HSE06 gives Sr3B4O6F6 (C2, monoclinic) a volume of 11.1 Å³ per atom.

PBEsol predicts that rhombohedral LAO (R-3c, rhombohedral) has a volume of 10.8 Å³ per atom. When it is measured, the volume is 11.05 Å³/atom (diffraction).

r2SCAN predicts that Ti2AgN (P63/mmc) has a volume of 13.5 Å³ per atom.

r2SCAN+U gives CaMnF6 (R-3, rhombohedral) a volume of 13.8 Å³ per atom.

r2SCAN+rVV10 gives SiNBr (Pca2_1, orthorhombic) a volume of 18.8 Å³ per atom.

PBE predicts that antifluorite lithium sulfide (Fm-3m, cubic) has a volume of 15.5 Å³ per atom. Measurements on Li2S (Fm-3m) find a volume of 15.62 Å³/atom (diffraction).

r2SCAN gives TiVN2 (P6_3/mmc, hexagonal) a volume of 9.1 Å³ per atom.

r2SCAN gives LaBiCu2S4 (Pm, monoclinic) a volume of 22.2 Å³ per atom.

PBE predicts that A15 V3Si (Pm-3n) has a volume of 13.1 Å³ per atom. When it is measured, the volume is 13.24 Å³/atom (diffraction).

r2SCAN gives GeSi3 (P3m1, trigonal) (-0.5% uniaxial strain along [0001]) a volume of 20.6 Å³ per atom.

PBEsol gives beta-tin (I4_1/amd, tetragonal) (+0.8% biaxial strain in the (001) plane) a volume of 27.1 Å³ per atom. As measured, unstrained Sn (I41/amd) has a volume of 27.06 Å³/atom (298 K, diffraction).

r2SCAN predicts that YScAu2Si2 (P-6m2, hexagonal) has a volume of 18.9 Å³ per atom.